First-principles data

monoclinic GaSnF4 in No. 12, p-type transport | HSE06+SOC | highest power factor over relaxation time (300 K): 16 ×10¹⁰ W/(m K² s) | highest power factor over relaxation time (600 K): 25 ×10¹⁰ W/(m K² s) | highest power factor over relaxation time (900 K): 33 ×10¹⁰ W/(m K² s)
monoclinic C2H12BI3N2 in No. 11 | r²SCAN+SOC | r2SCAN gap with the coupling: 1.36 eV
Y2Co12Si7 in P-6 | DFT-r2SCAN | electrons per atom (filled shells, Y 4d): 2.3 | band centre from the Fermi level (filled shells, Y 4d): -3.05 eV | electrons per atom (filled shells, Co 3d): 8.0 | band centre from the Fermi level (filled shells, Co 3d): -1.97 eV | electrons per atom (filled shells, Si 3p): 3.0 | band centre from the Fermi level (filled shells, Si 3p): -4.01 eV
Laves phase RbBi2 | DFT-r2SCAN | lattice constant a: 9.603 Å [experiment: a = 9.586 Å (cubic MgCu2-type Laves phase, time-of-flight neutron powder diffraction)]
SnBiSbTe4, sheet | r²SCAN+D3(BJ)-ATM | ionization potential: 5.1 eV
Cd2Sb2O7 in P21 | DFT-HSE06 | calculated least direct gap: 1.39 eV | calculated band gap with spin-orbit coupling: 1.40 eV
orthorhombic Pd5Pt in No. 65 | DFT-r2SCAN | colour CIELAB (L*): 88 | colour CIELAB (a*): 1 | colour CIELAB (b*): 2 | colour CIELAB (C*): 3
orthorhombic AgMnPdO4 in No. 74, for T = 300 K | r²SCAN+U | frequency below which heat is carried in 100 nm grains (50%): 100 cm-1 | frequency below which heat is carried in 100 nm grains (90%): 321 cm-1